DFT results

B2Ga2LuY3 in Cm, No. 8
functional: LAK
density of states within about 0.4 eV of the Fermi level: 0.556 states/eV per atom

w-BN in P63mc, No. 186, -3% uniaxial strain parallel to [11-20]
functional: DFT (PBEsol)
lowest optical phonon at the zone centre (negative if imaginary): 467.9 cm⁻¹
mean lattice thermal conductivity at 300 K: 811.2 W/(m K)
lattice thermal conductivity across the c axis at 300 K: 838.3 W/(m K)
lattice thermal conductivity along the c axis at 300 K: 757.0 W/(m K)
mean lattice thermal conductivity at 300 K with a single isotope of each element: 1492 W/(m K)
measured: unstrained BN (P63/mmc): thermal conductivity 420 W/(m K) (in the basal plane, 295 K, time-domain thermoreflectance); unstrained BN (cubic, F-43m): thermal conductivity 6 W/(cm K) (300 K); unstrained BN (hexagonal (α-BN), P63/mmc): thermal conductivity 2.9 W/(m K) (along c)

CsCu2Sc3Te6 in C2/m, No. 12
functional: r2SCAN + spin-orbit coupling
remark: The undoped crystal's own electrons and holes change the coefficient by 10 μV/K or more up to 10¹⁹ per cm³ at 300 K, up to 10¹⁹ at 600 K and up to 10²⁰ at 900 K, and the second set's often at heavier doping and lower temperature too. Those values hang on the gap, and on giving electrons and holes the same relaxation time. r2SCAN usually makes a gap too narrow. HSE06 gives these bands a gap of 0.47 eV
undoped conductivity over relaxation time (best conducting, 300 K): 0.62 ×10¹⁸ per Ω m s
undoped conductivity over relaxation time (best conducting, 600 K): 3.5 ×10¹⁸ per Ω m s
undoped conductivity over relaxation time (best conducting, 900 K): 7.7 ×10¹⁸ per Ω m s
undoped conductivity over relaxation time (second, 300 K): 0.39 ×10¹⁸ per Ω m s
undoped conductivity over relaxation time (second, 600 K): 2.1 ×10¹⁸ per Ω m s
undoped conductivity over relaxation time (second, 900 K): 4.6 ×10¹⁸ per Ω m s

NaAl(AsO4)F in C2/c
functional: r2SCAN meta-GGA
rms displacement at 298 K (As, a): 0.058 Å
rms displacement at 298 K (As, b): 0.056 Å
rms displacement at 298 K (As, c): 0.065 Å
rms displacement at 298 K (O, a): 0.077 Å
rms displacement at 298 K (O, b): 0.079 Å
rms displacement at 298 K (O, c): 0.091 Å

La6P5Te in C2/m
functional: r2SCAN+rVV10
bulk modulus: 75 GPa

N2W in P-6m2, No. 187, (0001)-oriented surface
functional: r2SCAN meta-GGA
surface energy: 1.63 J/m²

In2Se4Zn in P-42m, No. 111
functional: r2SCAN and r2SCAN+rVV10
remark: signs depend on the cell's orientation
electrons' part of the Pockels coefficient (r41): -3.44 pm/V
electrons' part of the Pockels coefficient (r63): -3.43 pm/V

Y4CuTe3 in Cmmm
functional: r2SCAN+rVV10
calculated band gap: 0.00 eV

Au4Sr in C2/m, No. 12
functional: r2SCAN meta-GGA
calculated band gap: 0.00 eV

F6In2MnZn in Fm-3m, No. 225, (110) plane strained biaxially by +1%
functional: r2SCAN meta-GGA
net magnetic moment: 0.50 μB per atom

Y6SnP2Te3 in C2/m
functional: r2SCAN+rVV10
band centre from the Fermi level (filled shells, P 3p): -3.32 eV
electrons per atom (filled shells, Te 5s): 1.6
band centre from the Fermi level (filled shells, Te 5s): -12.33 eV
electrons per atom (filled shells, Te 5p): 4.6
band centre from the Fermi level (filled shells, Te 5p): -3.96 eV

AsMnO6Pd in C2/c, No. 15, at 600 kelvin
functional: r2SCAN+U
median speed (heat carriers along the best direction): 3.2 km/s
median lifetime (heat carriers along the best direction): 3.8 ps